First-principles data

L12 Ni3Co (space group Pm-3m), +2.4% biaxial strain in the (001) plane by HSE06 (remark: doubtful: the cells may be in different spin or electronic states, so their differences needn't come from the stated change) => V/N 11.1 Å3/atom
Pa6NCl15 (space group Im-3m) by r²SCAN+rVV10 => V/N 26.3 Å3/atom
Ru₂CoPt₄Cu (space group No. 123) by PBEsol => V/N 13.7 Å3/atom
In3BSbAs3 (space group R3m) by PBEsol => V/N 25.6 Å3/atom
MgThN₂ (space group No. 59) by r²SCAN => V/N 15.9 Å3/atom
Ba(IO₃)₂·H₂O (space group No. 15) by r²SCAN+rVV10 => V/N 14.5 Å3/atom [experimental value: volume 14.91 Å³/atom (diffraction)]
Ga₂RuOS₂ (space group No. 8) by r²SCAN+rVV10 => V/N 16.8 Å3/atom
Y₃Co₃Ni (space group No. 63) by r²SCAN => V/N 18.5 Å3/atom